{"compound": "rhombohedral ordered PbSe0.5Te0.5", "space_group": "R-3m", "system": "under biaxial strain of -3% in the (0001) plane", "method": "GFN1-xTB (tight binding)", "frequency of the lowest Γ-point optical mode (negative values denote imaginary frequencies) [cm^-1]": -64.60}
{"compound": "rhombohedral CsScS2 (cesium scandium sulfide)", "space_group": "R-3m", "method": "PET-OMat-S (machine-learned potential)", "frequency of the lowest Γ-point optical mode (negative values denote imaginary frequencies) [cm^-1]": 63.86, "direction-averaged lattice contribution to the thermal conductivity at 300 K [W/m-K]": 2.912, "lattice thermal conductivity κ⊥ (normal to c) at 300 K [W/m-K]": 3.350, "κph ∥ c at 300 K [W/m-K]": 2.035, "isotropic average of the lattice thermal conductivity tensor at 300 K in the absence of isotopic disorder [W/m-K]": 2.916}
{"compound": "monoclinic In4N2PAs", "space_group": "Pm", "system": "under +6.75% shear between [010] and [001]", "method": "DFT-HSE06", "frequency of the lowest Γ-point optical mode (negative values denote imaginary frequencies) [cm^-1]": 43.58}
{"compound": "rhombohedral ordered HgSe0.4Te0.6", "space_group": "R3m", "system": "under uniaxial strain of +0.75% in the [1-100] direction", "method": "DFT-PBEsol", "frequency of the lowest Γ-point optical mode (negative values denote imaginary frequencies) [cm^-1]": 15.97}
{"compound": "rhombohedral NaAgF6 (sodium silver fluoride)", "space_group": "R-3", "system": "under uniaxial strain of -1% in the [1-100] direction", "method": "DFT-r2SCAN", "frequency of the lowest Γ-point optical mode (negative values denote imaginary frequencies) [cm^-1]": 92.92, "ε∞ (isotropic average)": 2.727, "long-wavelength refractive index n∞ averaged over polarisation directions": 1.651}
{"compound": "InAl3P3As", "space_group": "Pm", "method": "GFN1-xTB (tight binding)", "frequency of the lowest Γ-point optical mode (negative values denote imaginary frequencies) [cm^-1]": 41.08}
{"compound": "monoclinic NaPbCl3 (sodium lead chloride)", "space_group": "Pm", "method": "SevenNet-0 (machine-learned potential)", "frequency of the lowest Γ-point optical mode (negative values denote imaginary frequencies) [cm^-1]": 35.94}
{"compound": "monoclinic Cu2ZnSiS2Te2", "space_group": "C2", "system": "under biaxial strain of -1.5% in the (001) plane", "method": "DFT-HSE06", "frequency of the lowest Γ-point optical mode (negative values denote imaginary frequencies) [cm^-1]": 65.38}
{"compound": "tetragonal ZrTiFe2Ir2Si2", "space_group": "P-4m2", "method": "PET-OMat-S (machine-learned potential)", "frequency of the lowest Γ-point optical mode (negative values denote imaginary frequencies) [cm^-1]": 86.13}
{"compound": "tetragonal LaAuIn5 intermetallic", "space_group": "P4/mmm", "method": "DFT-PBEsol", "frequency of the lowest Γ-point optical mode (negative values denote imaginary frequencies) [cm^-1]": 57.52}
{"compound": "cubic AgAu4Sn intermetallic", "space_group": "F-43m", "method": "MACE-MPA-0 (machine-learned potential)", "frequency of the lowest Γ-point optical mode (negative values denote imaginary frequencies) [cm^-1]": -40.56}
{"compound": "rhombohedral CaMnF6 (calcium manganese fluoride)", "space_group": "R-3", "method": "SevenNet-l3i5 (machine-learned potential)", "frequency of the lowest Γ-point optical mode (negative values denote imaginary frequencies) [cm^-1]": 45.25}
{"compound": "elpasolite NaK2AlF6", "method": "DFT-PBEsol", "frequency of the lowest Γ-point optical mode (negative values denote imaginary frequencies) [cm^-1]": 39.68, "ε∞ (isotropic average)": 2.024, "long-wavelength refractive index n∞ averaged over polarisation directions": 1.423, "optical anisotropy Δn (ne − no)": 0.000, "expt.": "refractive index 1.376 (at 589 nm)"}
{"compound": "GaAl3SbAs3", "space_group": "P3m1", "method": "DFT-r2SCAN", "frequency of the lowest Γ-point optical mode (negative values denote imaginary frequencies) [cm^-1]": 50.09}
{"compound": "LaNiN", "space_group": "P42/mmc", "method": "MACE-MPA-0 (machine-learned potential)", "frequency of the lowest Γ-point optical mode (negative values denote imaginary frequencies) [cm^-1]": 70.87}
{"compound": "tetragonal CaAgCuSi2 (calcium silver copper silicide)", "space_group": "I-4m2", "system": "at p = 1.5 GPa", "method": "PET-MAD-S 1.6 (machine-learned potential)", "frequency of the lowest Γ-point optical mode (negative values denote imaginary frequencies) [cm^-1]": 106.3}
{"compound": "cubic Al3Pt intermetallic", "space_group": "Pm-3m", "method": "DFT-r2SCAN", "frequency of the lowest Γ-point optical mode (negative values denote imaginary frequencies) [cm^-1]": 112.9}
{"compound": "tetragonal Al5P2AsN2", "space_group": "I-4m2", "system": "at p = 6 GPa", "method": "r2SCAN+D4", "frequency of the lowest Γ-point optical mode (negative values denote imaginary frequencies) [cm^-1]": 77.17, "ε∞ (isotropic average)": 7.070, "long-wavelength refractive index n∞ averaged over polarisation directions": 2.659, "optical anisotropy Δn (ne − no)": 0.090}
{"compound": "triclinic C3S8", "space_group": "P-1", "system": "at p = 3 GPa", "method": "r2SCAN+D3(BJ)", "frequency of the lowest Γ-point optical mode (negative values denote imaginary frequencies) [cm^-1]": 54.12}
{"compound": "tetragonal BaCu2O2 (barium copper oxide)", "space_group": "I41/amd", "system": "under +6.75% shear between [001] and [100]", "method": "DFT-r2SCAN", "frequency of the lowest Γ-point optical mode (negative values denote imaginary frequencies) [cm^-1]": 49.45, "ε∞ (isotropic average)": 5.572, "long-wavelength refractive index n∞ averaged over polarisation directions": 2.361}
{"compound": "cubic Si3As4", "space_group": "P-43m", "method": "DFT-PBEsol", "frequency of the lowest Γ-point optical mode (negative values denote imaginary frequencies) [cm^-1]": 89.25}
{"compound": "Y2RuSi", "space_group": "Amm2", "method": "PET-OMAD-S (machine-learned potential)", "frequency of the lowest Γ-point optical mode (negative values denote imaginary frequencies) [cm^-1]": 108.7}
{"compound": "tetragonal LiO (lithium oxide)", "space_group": "P42/mnm", "system": "under biaxial strain of -2% in the (001) plane", "method": "DFT-PBEsol", "frequency of the lowest Γ-point optical mode (negative values denote imaginary frequencies) [cm^-1]": 86.60}
{"compound": "orthorhombic B2Al2N3As", "space_group": "Cmm2", "method": "MACE-MPA-0 (machine-learned potential)", "frequency of the lowest Γ-point optical mode (negative values denote imaginary frequencies) [cm^-1]": -149.3}